DFT results

SnMoS4, atomically thin sheet by r²SCAN → E_f -0.39 eV atom⁻¹
ErGa(010) surface (Cmcm), Er-terminated, with Ga beneath by r²SCAN → surface energy 0.92 J/m²
wurtzite BeO (P63mc) by r²SCAN0 → theoretical minimum direct energy gap 11.09 eV; vs lab value: band gap 10.6 eV (wurtzite)
C6H10Cl4CuN8 (P21/c) by r²SCAN+rVV10 → energy above the convex hull 335 meV atom⁻¹, cohesion energy 4.15 eV atom⁻¹, ρ 2.07 g/cc
Rh (110) grown on WC (10-10) by r²SCAN+rVV10 → ideal work of separation 4.67 J/m², shortest interfacial contact distance 1.95 Å, ΔΦ (Rh relative to WC) -0.798 eV
Ta2Ni3S8 (Pbam), Ta interstitial by r²SCAN with HSE06 band edges (remark: further charges may be stable) → (+2/+1) CTL above the VBM 0.75 eV, (+2/+1) CTL below the CBM 0.33 eV
Ti2Pt2GeC (R3m) by r²SCAN (remark: doubtful) → low-frequency dielectric constant 23.4
Nb3HfCN3 (I4mm) by r²SCAN → ρ 9.555 g/cc, ⟨d_NN⟩ 2.211 Å, a-axis lattice constant 4.448 Å, cell length c 8.982 Å, average distance from the Nb site to its 6 nearest neighbors 2.233 Å
CaPt7Bi2P2 (I4/mmm), Cu on the Pt site (12-fold site), 1 of 14 replaced by PBEsol → electronic DOS in a window of about ±0.4 eV centered on the Fermi energy 0.351 states/eV per atom
Ga7N3As3Sb (Imm2), uniaxial strain ∥ [100]: -1% by r²SCAN → longest center-to-vertex distance in the As coordination polyhedron 2.393 Å, average transverse strain 0.244 %
elpasolite Cs2KFeF6 by r²SCAN+U and HSE06 → highest longitudinal-optic (LO) polar mode frequency 514 cm⁻¹
Sr2PdF6 (Cmce) by r²SCAN + spin-orbit coupling (remark: The holes are so heavy that they may hop rather than move in bands, which the calculation assumes) → intrinsic thermopower at 900 K -216 uV/K